When monoclinic CoSn<sub>4</sub>Bi (C2/c) is calculated with r²SCAN, the Curie transition temperature is 80 K, the T<sub>MFA</sub> is 138 K, the θ<sub>CW</sub> is 138 K and the energy width of the spin-wave spectrum is 167 meV.

When orthorhombic CsPbBr<sub>3</sub> is calculated with GGA-PBE, the calculated direct band gap is 2.12 eV.

We ran HSE on As2O5 (Pnma) and found that its V/N is 11.5 Å3/atom. Experimentally, As2O5 (P212121) has a volume of 12.07 Å³/atom (diffraction).

When IrPdPt6 (P4/mmm) is calculated with r²SCAN, the interband ε<sub>2</sub> at 3 eV is 12 and the interband ε<sub>2</sub> at 5 eV is 4.4.

We ran r²SCAN on Ag2VPO6 (C2/m) (+2% biaxial strain in the (010) plane, other dimensions held) (remark: without LO-TO splitting) and found that its highest-frequency Γ mode without LO–TO splitting is 1047 cm⁻¹.

When Cu2MgSiSe3S (Cm) is calculated with HSE, the calculated E<sub>gap</sub> is 2.22 eV.

When P42/mnm RuO2(101) on F-43m InP(110) is calculated with r²SCAN+rVV10 (remark: this method failed a lab check: work of separation), the work of separation W<sub>sep</sub> is 1.16 J/m².

We ran r²SCAN on cubic Ba<sub>2</sub>YbSbO<sub>6</sub> (Fm-3m) (absolute temperature 300 K) and found that its third-order force as a percentage of the second-order force for classical thermal displacements is 14, its four-phonon share of heat-carrying phonon scattering in per cent is 18 and its coherences' conductivity κ<sub>C</sub> as a percentage of total lattice thermal conductivity is 5.

When rhombohedral CsNbBr<sub>3</sub>Cl<sub>3</sub> (R3m) is calculated with r²SCAN+rVV10, the Nb quadrupolar coupling constant C<sub>Q</sub> (absolute value) is 0.870 MHz, the highest nuclear quadrupole resonance frequency of niobium is 0.145 MHz, the V<sub>zz</sub> at the Br nucleus is 17.6 ×10²¹ V/m², the asymmetry parameter η of the Br EFG tensor is 0.31, the Br quadrupolar coupling constant C<sub>Q</sub> (absolute value) is 132 MHz and the highest nuclear quadrupole resonance frequency of bromine is 66.9 MHz.

We ran r²SCAN+D3(BJ)-ATM on cubic KVCl<sub>6</sub> (F-43m) (remark: doubtful) and found that its conduction-band effective mass is 1.73 mₑ.

We ran PBEsol+DMFT on cubic RhLi<sub>7</sub> (Fm-3m) ([001], [110] shear strain component = +1.12%) and found that its maximum PM-phase persistent d-shell moment is 0.042 Bohr magnetons, its max. instantaneous d moment is 0.987 Bohr magnetons and its mass enhancement factor is 1.043.

When monoclinic C<sub>6</sub>H<sub>16</sub>Cl<sub>2</sub>N<sub>2</sub>O<sub>3</sub> (P2<sub>1</sub>) is calculated with HSE, the calculated E<sub>gap</sub> is 6.90 eV.

When BaAg2ZrS4 (I222) (at 300 K) is calculated with r²SCAN+rVV10, the upper cut-off frequency enclosing 50% of the integrated spectral thermal conductivity κ(ω) for 100 nm grains is 34 cm⁻¹ and the upper cut-off frequency enclosing 90% of the integrated spectral thermal conductivity κ(ω) for 100 nm grains is 227 cm⁻¹.

We ran HSE on orthorhombic Rb<sub>2</sub>Ag<sub>2</sub>ZrSe<sub>4</sub> (C222) (at 2 GPa) and found that its E<sub>onset</sub> (α = 10 μm⁻¹) is 3.477 eV, its reflectivity at 589 nm is 17.02 %, its real part of the complex refractive index at 589 nm is 2.404, its optical extinction coefficient at a wavelength of 589 nm is 0.000, its real part of the complex refractive index at 193 nm is 1.872 and its optical extinction coefficient at a wavelength of 193 nm is 1.162.

We ran r²SCAN with HSE06 band edges on a missing oxygen atom in monoclinic InTaO<sub>4</sub> (4g position, fractional coordinates 0.24, 0.12, 0.6, growth environment where the defect forms most readily) (remark: further charges may be stable) and found that its defect formation energy with E<sub>F</sub> halfway between the VBM and CBM is 0.92 eV.

When an amorphous Hf<sub>0.7</sub>Ga<sub>0.3</sub>O<sub>1.35</sub>N<sub>0.34</sub>/4H-SiC stack is calculated with r²SCAN with hybrid band edges (remark: a learned potential made the glass; this method failed a lab check: barrier for electrons), the conduction band offset (Hf<sub>0.7</sub>Ga<sub>0.3</sub>O<sub>1.35</sub>N<sub>0.34</sub> minus 4H-SiC) is 0.26 eV.